Task: estimate the PBEsol+DMFT result for BaCaCo2Si2 (space group P4mm).
Answer: γel 8.922 mJ/(mol K²)

Task: estimate the r2SCAN, harmonic, at constant volume result for Sc2MgSi2 (space group P4/mbm).
Answer: r2SCAN harmonic phonon heat capacity at 298 K 110.5 J/(mol K)

Q: What does PBEsol+DMFT give for the (110) surface of LiLuNiGe (space group F-43m) (4.3 Å film)?
A: The γel is 2.248 mJ/(mol K²).

Task: estimate the r2SCAN result for tetragonal Y2Mn3FeGe4 (space group P-4m2).
Answer: convex hull distance ΔE_hull 2 meV atom⁻¹, cohesive energy Ec 4.37 eV atom⁻¹, Fermi-level density of states 0.48 per eV per atom, band-structure Sommerfeld coefficient γ_band 11.2 mJ/(mol K²) and calculated density 6.48 g/cm3

Q: What does r2SCAN+rVV10 give for amorphous germanium-antimony-tellurium-selenium (32 at.% Ge, 29 at.% Sb, 29 at.% Te and 10 at.% Se) (remark: a learned potential made the glass)?
A: The S_vib at T = 300 K is 5.42 k_B per atom and the ZPE is 21.5 meV atom⁻¹.

Task: estimate the PBEsol+DMFT result for cubic CrGa12 (space group Im-3).
Answer: γel 7.57 mJ/(mol K²)

Q: What does r2SCAN give for tetragonal SrPd2As2 (space group I4/mmm)?
A: The convex hull distance ΔE_hull is 106 meV atom⁻¹, the cohesive energy Ec is 3.88 eV atom⁻¹, the Fermi-level density of states is 0.29 per eV per atom, the band-structure Sommerfeld coefficient γ_band is 3.45 mJ/(mol K²) and the calculated density is 7.15 g/cm3.
As measured, it has a Sommerfeld coefficient of 6.45 mJ/(mol K²) (at low temperatures, from the normal-state heat capacity, on a single crystal).

Q: What does r2SCAN give for triclinic Ta8Nb5 (space group P-1)?
A: The convex hull distance ΔE_hull is 1 meV atom⁻¹, the cohesive energy Ec is 7.38 eV atom⁻¹, the Fermi-level density of states is 1.23 per eV per atom, the band-structure Sommerfeld coefficient γ_band is 37.8 mJ/(mol K²), the calculated density is 13.55 g/cm3 and the formation energy per atom including spin-orbit coupling is -0.010 eV atom⁻¹.